Calculated properties

- Ge4SiS6 (space group Cc): r²SCAN+rVV10 elastic constant C44 6.4 GPa, elastic constant C55 10.5 GPa, elastic constant C66 5.2 GPa, elastic constant C15 -3.4 GPa, elastic constant C25 -0.9 GPa, elastic constant C35 -7.2 GPa
- Cr6BC3 (space group Amm2): DFT (r2SCAN) Cr 3d PDOS at E_F (states/eV/Cr atom) 0.77, B 2p PDOS at E_F (states/eV/B atom) 0.10, C 2p PDOS at E_F (states/eV/C atom) 0.084
- Y5SiS4 (space group I4/m): DFT (r2SCAN) lightness (L*) 55, a* value -7, yellowness (b*) -3, chroma C* 8
- FePt3 (space group I4/mmm), ε_biax = +0.75% in the (001) plane: HSE12s (remark: doubtful) ΔE vs. the undeformed cell 1.454 meV per atom, ⟨σ_∥⟩ (tension positive) 2.111 GPa
- CuPH2Se4 (space group P1): DFT (r2SCAN) electric field gradient V_zz at Cu -1.13 ×10²¹ V/m², asymmetry parameter η of the Cu EFG tensor 0.57, magnitude of the Cu quadrupole coupling constant 6.00 MHz, Cu NQR frequency ν_NQR (highest line) 3.16 MHz, electric field gradient V_zz at P -3.53 ×10²¹ V/m², asymmetry parameter η of the P EFG tensor 0.80
- SrMn5Cl12 (space group C2/m): r²SCAN+U+rVV10 electric field gradient V_zz at Sr 2.71 ×10²¹ V/m², asymmetry parameter η of the Sr EFG tensor 0.01, magnitude of the Sr quadrupole coupling constant 20.0 MHz, Sr NQR frequency ν_NQR (highest line) 3.33 MHz
- hexagonal CdS, -1% uniaxial deformation along [1-100]: DFT (PBEsol) (remark: without LO-TO splitting) highest-frequency Γ mode without LO–TO splitting 297 cm⁻¹ [experimental value: CdS (F-43m): highest zone-centre phonon = 246 cm⁻¹ (film, 4.1 nm, 100 K, in situ resonant Raman)]
- Au4InSn3 (space group P2/c): DFT (r2SCAN) ΔH_f -0.1 eV atom⁻¹
- LaMoO4 (space group P21/c), temperature: 300, grain: 20: hybrid DFT (HSE06) maximum directional lattice thermal conductivity κ_lat at T = 300 K (BTE with HSE06 force constants) 2.42 W m-1 K-1, κ_L,avg (300 K, isotopically pure, BTE, HSE06) 2.08 W m-1 K-1, four-phonon scattering fraction for heat-carrying phonons at 300 K (BTE, HSE06) 9.2 %, Λ_50 at 300 K (phonon BTE, HSE06) 6.1 nm, lattice contribution to the a-axis thermal conductivity at 300 K (HSE06 + BTE) 1.92 W m-1 K-1, κ_lat along the b axis at 300 K from the phonon Boltzmann equation in HSE06 1.89 W m-1 K-1
- K3Ce3SnSe8 (space group R-3m): r²SCAN+rVV10 μ_0M 0.062 T, spin polarization at the Fermi level 89 %
- hexagonal close-packed Al: DFT (r2SCAN) density of electronic states at ε_F 0.39 per eV per atom
- BaHOBr (space group P63mc): hybrid DFT (HSE06) min. optical phonon freq. at Γ (imag. as negative) 22.02 cm⁻¹
- GaGeSe (space group R-3m), holes: HSE06 + spin-orbit coupling maximum power factor divided by relaxation time at 300 K 6.7 ×10¹⁰ W/(m K² s), maximum power factor divided by relaxation time at 600 K 16 ×10¹⁰ W/(m K² s), maximum power factor divided by relaxation time at 900 K 31 ×10¹⁰ W/(m K² s)
- Na2SrCeS4 (space group P2/m): DFT (r2SCAN) m_h at 14° to the (001) plane normal 0.85 mₑ, hole effective mass along the b axis 3.5 mₑ, hole band mass in a direction inclined at 14° to [100] 5.8 mₑ
- MgGa2P2 (space group P63/mmc): DFT (r2SCAN) elastic constant C11 155 GPa, elastic constant C12 42.3 GPa, elastic constant C13 35.3 GPa, elastic constant C33 154 GPa, elastic constant C44 38.8 GPa
- Ca2Fe2O7 (space group Fd-3m): r²SCAN+U mean Bader charge on calcium atoms 1.59 e, mean Bader charge on iron atoms 2.02 e, mean Bader charge on oxygen atoms -1.03 e
- GaS(0001) [P63/mmc]/InAs(110) [F-43m] heterojunction: r²SCAN+rVV10 with HSE06 band edges hole barrier from GaS into InAs -0.967 eV, electron barrier from InAs into GaS 1.02 eV
- C10H16O10Zn (space group P-1), holes: r²SCAN + spin-orbit coupling (remark: The holes are so heavy that they may hop rather than move in bands, which the calculation assumes) S (900 K, doping 1e+18 cm⁻³) 741 μV K⁻¹, S (900 K, doping 1e+19 cm⁻³) 543 μV K⁻¹, S (900 K, doping 1e+20 cm⁻³) 343 μV K⁻¹, S (900 K, doping 1e+21 cm⁻³) 135 μV K⁻¹
- Zr6IrSb2 (space group P-62m), +1.2% biaxial strain in the (0001) plane: MACE-MPA-0 (machine-learned potential) ΔE vs. the undeformed cell 3.557 meV per atom, ⟨σ_∥⟩ (tension positive) 2.146 GPa
- VFe3Pt12 (space group P4/mmm): DFT (r2SCAN) ΔH_f -0.4 eV atom⁻¹
- BaMgAgAu (space group R3m): DFT (r2SCAN) calculated band gap in the presence of spin-orbit coupling 0.00 eV
- CaMnF6 (space group R-3), -4.5% [0001] uniaxial strain, lateral dimensions fixed: HISS min. optical phonon freq. at Γ (imag. as negative) 63.76 cm⁻¹
- GdSb3O9 (space group P21/m): DFT (r2SCAN) net magnetization 0.0 μB per atom
- C14H38N4NiO10 (space group P-1): r²SCAN+rVV10 H–O nearest-neighbor distance 0.98 Å, N–H nearest-neighbor distance 1.02 Å, H–C nearest-neighbor distance 1.09 Å, C–O nearest-neighbor distance 1.26 Å, N–Ni nearest-neighbor distance 2.06 Å
- LuSi2NbO8 (space group I-4m2): DFT (PBEsol) elastic tensor component C33 474.7 GPa, elastic tensor component C44 95.83 GPa, ν_VRH 0.298, longitudinal sound velocity v_l (polycrystalline) 7.745 km s⁻¹, isotropic aggregate V_S 4.153 km s⁻¹, Θ_D (elastic) 624.3 K
- SrPtSi (space group P213): DFT (r2SCAN) EPC constant λ 0.16, percentage of the electron-phonon coupling constant λ from the three lowest branches 17 %, SC transition temperature (Tc) 0.00 K, superconducting Tc from anisotropic theory 0.00 K, electronic heat capacity coefficient renormalised by electron-phonon coupling 1.4 mJ/(K² mol of formula units), spin-summed Fermi-level DOS 0.17 per eV per atom
- B2 RhAl, ε_biax = +1% in the (110) plane: DFT (r2SCAN) calculated band gap 0.0 eV
- Nd2BiN2 (space group I4/mmm): r²SCAN+rVV10 degree of current spin polarization (negative when minority-spin dominated) -19 %, v_F (rms) 5.99 10⁵ m/s, min. plasma freq. over all directions 1.69 eV, product of bulk resistivity and electron mean free path 18.7 10⁻¹⁶ Ω m², ρ_0λ along the optimal transport axis 13.7 10⁻¹⁶ Ω m², (ρλ)_max (worst axis) 69.0 10⁻¹⁶ Ω m²
- MnInAlSe4 (space group I-4), at T = 300 K: r²SCAN+rVV10 wavenumber below which modes carry 50% of the heat in a polycrystal with 100 nm grains 41 cm⁻¹, wavenumber below which modes carry 90% of the heat in a polycrystal with 100 nm grains 84 cm⁻¹
- RbLuMgS3 (space group Cmcm): r²SCAN+rVV10 calculated band gap 3.3 eV
- Ta3VMn2 (space group P4/mmm): DFT (r2SCAN) (remark: The state that began with all its spins parallel has moments of quite other sizes, and lies 4.7 meV per spin above this order in r2SCAN, which is far less than in the model. So its spins don't follow the model, and none of these values can be relied on) mean V spin moment together with the spin it induces in its surroundings 0.49 μ_B
- Ba3CaSe4 (space group Cmmm), electrons: HSE06 + spin-orbit coupling S (300 K, doping 1e+18 cm⁻³) -465 μV K⁻¹, S (300 K, doping 1e+19 cm⁻³) -276 μV K⁻¹, S (300 K, doping 1e+20 cm⁻³) -121 μV K⁻¹, S (300 K, doping 1e+21 cm⁻³) -31 μV K⁻¹